Computed values

- YMg₂Zn₂ (I4/mmm): r2SCAN colour CIELAB (L*) 84, colour CIELAB (a*) 1, colour CIELAB (b*) 11, colour CIELAB (C*) 11
- CaIn₂O₄ (Fd3̄m), Sn(In): r2SCAN with HSE06 band edges transition level above valence band (+1/0) 3.51 eV, transition level below conduction band (+1/0) 0.05 eV
- CeSb₂ (Cmce): r2SCAN+rVV10 mean energy of a set of vacancies 1.68 eV
- Ba₂Zr₆O₁₃ (C2/m): r2SCAN electrons per atom (filled shells, Ba 5p) 5.9, band centre from the Fermi level (filled shells, Ba 5p) -14.99 eV, electrons per atom (filled shells, Zr 4d) 2.0, band centre from the Fermi level (filled shells, Zr 4d) -6.52 eV, electrons per atom (filled shells, O 2p) 5.0, band centre from the Fermi level (filled shells, O 2p) -6.21 eV
- NiPdZn₂As₂ (P4̄m2): PBEsol bulk modulus 123 GPa
- SiCl2 (Pnma): r2SCAN+rVV10 electron mass (along b) 0.16 m_e, electron mass (along a) 3.2 m_e, electron mass (along c) 3.5 m_e
- Si₂Tm₂O₇–4H-SiC interface: r2SCAN (remark: a learned potential made the glass) insulator density 5.554 g/cm³, insulator's optical permittivity 2.882
- a-Ag–Te (11 at.% Ag and 89 at.% Te): r2SCAN+rVV10 (remark: a learned potential made the glass) density 6.22 g/cm³
- CaTiO₃ (R3̄c): r2SCAN (remark: has imaginary modes) most imaginary phonon frequency -122 cm-1, highest phonon frequency 835 cm-1
- Al₂SiTe (I4̄2d): r2SCAN and r2SCAN+rVV10 static dielectric constant 11.9
- ThCr2Si2-type BaCo₂As₂ (I4/mmm), (001) face, terminated by a half layer of Ba, with As beneath: r2SCAN moment within spheres of topmost atoms (Co) 1.20 μB
- tetragonal palladium sulfide (001)/cubic germanium(100) interface: r2SCAN+rVV10 with HSE06 band edges valence offset (film less substrate) -0.92 eV, conduction offset (film less substrate) -0.71 eV
- cubic zirconia(111) contacted by cubic SrTl(111): r2SCAN+rVV10 with HSE06 band edges (remark: this method failed a lab check: a barrier's change between two metals on one substrate) electron barrier 0.57 eV, hole barrier 4.42 eV
- Hf₄RhCd (P4/mmm): HSE06 calculated band gap 0.00 eV
- SnSTe (Imma), V(Sn)⁰ (6-fold site), 36 atoms per supercell: WC density of states within about 0.4 eV of the Fermi level 0.317 states/eV per atom
- MgBeHfO₄ (Pnma): a hybrid's calculation of manganese's light (HSE06 ΔSCF on r2SCAN+U's structure, scaled to measurement) energy of Mn²⁺'s emission 1.86 eV
- Na₃Sc₂USe₆ (C2/m): HSE06 calculated least direct gap 0.97 eV
- Ba₂MgAg₃Zn₄ (P4̄m2): r2SCAN mean Bader charge (Ba) 1.23 e, mean Bader charge (Mg) 1.28 e, mean Bader charge (Ag) -0.74 e, mean Bader charge (Zn) -0.38 e
- IrGa₂ (Pnma): r2SCAN states at the Fermi level per eV per atom of its element (Ir 5d) 0.27, states at the Fermi level per eV per atom of its element (Ga 4s) 0.024, states at the Fermi level per eV per atom of its element (Ga 4p) 0.11
- tetragonal indium(101)/cubic dysprosium dihydride (111): r2SCAN+rVV10 work of separation 1.29 J/m², shortest distance across 2.79 Å, contact potential 0.966 eV
- Cr3Si-type Ti₃Pt: r2SCAN formation energy -0.69 eV per atom
- Ti2Ru3Ga (P4/mmm): r2SCAN permittivity at 633 nm (ε1) 22, permittivity at 633 nm (ε2) 25
- Sc₄PBr₆ (Pbam): r2SCAN+rVV10 formation energy -1.85 eV per atom
- Ta₂Si₂O₈(SO₄) (Cc): r2SCAN electrons per atom (filled shells, Ta 5d) 2.4, band centre from the valence band top (filled shells, Ta 5d) -4.19 eV, electrons per atom (filled shells, Si 3p) 0.8, band centre from the valence band top (filled shells, Si 3p) -4.14 eV, electrons per atom (filled shells, S 3p) 1.2, band centre from the valence band top (filled shells, S 3p) -7.28 eV